Simulation summary

HISS gives ordered Hg0.75Zn0.25Se (Amm2, No. 38) (at 2 GPa) a calculated Eg^dir of 0.736 eV.

HISS gives TiMnCoSn (F-43m, No. 216) (-1.5% biaxial strain in the (001) plane) a calculated Eg^dir of 1.788 eV, a strain energy of 8.461 meV/atom and a mean in-plane normal stress in the tension-positive convention of -6.910 GPa.

r2SCAN+D3(BJ) gives C12H8AgN5Te3 (C2, No. 5) a calculated Eg^dir of 0.566 eV.

DFT-HSE06 gives MgCdHgSe3 (P-4m2, No. 115) a calculated Eg^dir of 1.405 eV.

DFT (LDA) predicts that Na2PbHgCl6 (R3, No. 146) (+1.5% uniaxial strain along [1-100]) has a calculated Eg^dir of 2.548 eV.

M06-HF predicts that C10H6Te2 (P-1, No. 2) (-3.6% biaxial strain in the (001) plane) has a calculated Eg^dir of 7.877 eV.

HSEsol predicts that HfZrSi2O8 (I-4, No. 82) (+2.4% biaxial strain in the (001) plane) has a calculated Eg^dir of 5.952 eV.

r2SCAN+D3(BJ) predicts that InSbTe3 (R3m, No. 160) (+3% shear strain between [1-100] and [0001]) (remark: doubtful: the gap is so narrow that the bands may be crossed or inverted) has a calculated Eg^dir of 0.761 eV.

HSE06+D3 gives AuCN (R3m, No. 160) a calculated Eg^dir of 4.577 eV, a hole effective mass (harmonic mean over directions) of 1.578 mₑ, an elastic stiffness constant C11 of 12.63 GPa, an elastic stiffness constant C12 of 3.96 GPa, an elastic stiffness constant C13 of 3.30 GPa and an elastic stiffness constant C33 of 602.0 GPa.

B1WC gives Ca2MnN2 (C2/m, No. 12) a calculated Eg^dir of 1.151 eV and a max. atomic spin moment ms of 2.495 μB.

WC gives KTaO3 (Pm-3m) (-0.75% biaxial strain in the (110) plane) a calculated Eg^dir of 2.677 eV. In experiments on unstrained KTaO3 (Pm-3m), the smallest direct gap is 4.35 eV (single crystal, spectroscopic ellipsometry).

DFT (LDA) gives chalcopyrite CuBSe2 a calculated Eg^dir of 1.380 eV.

DFT (LDA) gives MgCdZnS3 (R3m, No. 160) a calculated Eg^dir of 1.833 eV.

SCAN gives In2Al3As4Sb (Cm, No. 8) a calculated Eg^dir of 1.007 eV.

mBEEF predicts that ordered Sc0.625Ga0.375N (C222, No. 21) has a calculated Eg^dir of 1.672 eV.

DFT-r2SCAN gives MgB2Te4 (I4/m, No. 87) (remark: doubtful: the gap is so narrow that the bands may be crossed or inverted) a calculated Eg^dir of 0.376 eV.

HSE06@PBE predicts that rock-salt SrO (Fm-3m, No. 225) (at 8 GPa) has a calculated Eg^dir of 4.995 eV. Experiment gives SrO (NaCl type, Fm-3m) at ambient pressure a smallest direct gap of 5.79 eV (single crystal, 2 K, direct gap at X point).

DFT-PBEsol predicts that Ga2InAs3 (Cmc21) (remark: doubtful: the gap is so narrow that the bands may be crossed or inverted) has a calculated Eg^dir of 0.077 eV.

r2SCANh predicts that Li2ZnBr2I2 (P1, No. 1) (-1% uniaxial strain along [010]) has a calculated Eg^dir of 4.610 eV.

DFT-r2SCAN gives BeCdSn2Sb4 (I-4, No. 82) a calculated Eg^dir of 0.289 eV.

DFT-r2SCAN predicts that Li2SiS3 (Cmc2_1, No. 36) (at 6 GPa) has a calculated Eg^dir of 3.730 eV.

r2SCAN+SOC gives chalcopyrite AgAlSe2 a calculated Eg^dir of 1.754 eV. Measurements on it find a band gap of 2.5 eV.

evGW0@r2SCAN predicts that stannite Cu2HgSiTe4 (I-42m) has a calculated Eg^dir of 0.520 eV.

DFT-HSE06 predicts that chalcopyrite ZnSnAs2 (+0.8% uniaxial strain along [110]) has a calculated Eg^dir of 0.657 eV, a strain energy of 0.441 meV/atom and a uniaxial stress (+ tensile, − compressive) of 0.734 GPa. In experiments on unstrained ZnSnAs2 (I-42d), the band gap is 0.7 eV.

HSE06@PBE predicts that LaTlS2 (R-3m, No. 166) (on the lattice of LaTlSe2) has a calculated Eg^dir of 3.154 eV.

DFT-PBEsol gives the (010) surface plane of Cs2PdTe2 (Immm, No. 71) (12.3 Å film) a calculated Eg^dir of 0.611 eV.

DFT-r2SCAN gives PbGeSi6 (Cm) (remark: doubtful: the gap is so narrow that the bands may be crossed or inverted) a calculated Eg^dir of 0.483 eV.

DFT-HSE06 predicts that hawleyite (CdS) (+0.8% uniaxial strain along [111]) has a calculated Eg^dir of 1.778 eV. Measurements on unstrained CdS (sphalerite, F-43m) find a band gap of 2.42 eV (298 K).

QSGW predicts that RbPbRhF6 (F-43m, No. 216) has a calculated Eg^dir of 6.327 eV.

HSE12 gives Pd2PtZn2O8 (C2/m, No. 12) a calculated Eg^dir of 3.065 eV and a median optical excitation energy of 6.382 eV.

HSE06+D3 gives SnF4 (C2/c) (at 2 GPa) a calculated Eg^dir of 5.537 eV.

DFT (LDA) gives TiSnPtS6 (R3, No. 146) a calculated Eg^dir of 0.760 eV.